Simulation summary

orthorhombic Zn2SiO4 (zinc silicate) (Cmc21)
functional: OFR2
volume: 9.0 Å³ per atom
observed: Zn2SiO4 (R-3): volume = 12.42 Å³/atom (diffraction)

non-crystalline SiO2–BaO–Y2O3 (55.5 mol% SiO2, 39.8 mol% BaO, 4.7 mol% Y2O3)
functional: r2SCAN
remark: a learned potential made the glass
static dielectric constant: 10.503

monoclinic Ag3CrF7 (Cm), (110) surface, F-terminated, with Ag beneath and, on the other side, AgF-terminated, with F, Ag and F beneath
functional: r2SCAN
mean surface energy: 0.36 J/m²
mean tensile surface stress averaged over directions: 0.0 N/m

tetragonal NaAlPo2 (I4/mcm)
functional: r2SCAN
mean electron mass: 0.27 electron masses

fergusonite erbium niobate, free holes
functional: HSE06
highest power factor over relaxation time (with a coefficient of at least 100 microvolt per K, 300 K): 9.2 ×10¹⁰ W/(m K² s)

trigonal Cs2ReF6 (cesium hexafluororhenate(IV)) (P-3m1)
functional: r2SCAN shifted to the HSE06 gap
refractive index at 589 nm (across c): 1.57
refractive index at 589 nm (along c): 1.55

monoclinic Ca8Zn2Ga (Cm)
functional: r2SCAN
plasma frequency: 1.91 eV
rms Fermi velocity: 2.71 ×10⁵ m/s
resistivity times mean free path: 39.7 ×10⁻¹⁶ Ω m²
lowest plasma frequency: 1.65 eV
highest plasma frequency: 2.09 eV
resistivity times mean free path along best axis: 34.5 ×10⁻¹⁶ Ω m²

cubic Y2C (diyttrium carbide) (Fd-3m)
functional: r2SCAN
volume: 23.0 Å³ per atom
observed: Y2C (R-3m): volume = 22.71 Å³/atom (diffraction)

C40 tantalum digermanide, (11-21) surface, TaGe2-terminated, with TaGe2 and TaGe2 beneath
functional: r2SCAN
outer atoms move out from slab middle (Ge): 0.01 Å
outer atoms move out from slab middle (Ta): -0.32 Å

cubic MgPtAs (F-43m)
functional: r2SCAN
colour CIELAB (L*): 64
colour CIELAB (a*): 12
colour CIELAB (b*): 0.00
colour CIELAB (C*): 12

ReO3-type iron(III) fluoride (Pm-3m), FM configuration
functional: LDA
net moment: 1.01 μB per atom

monoclinic Na3Dy2AcTe6 (C2/m)
functional: r2SCAN+rVV10
energy of formation: -1.58 eV per atom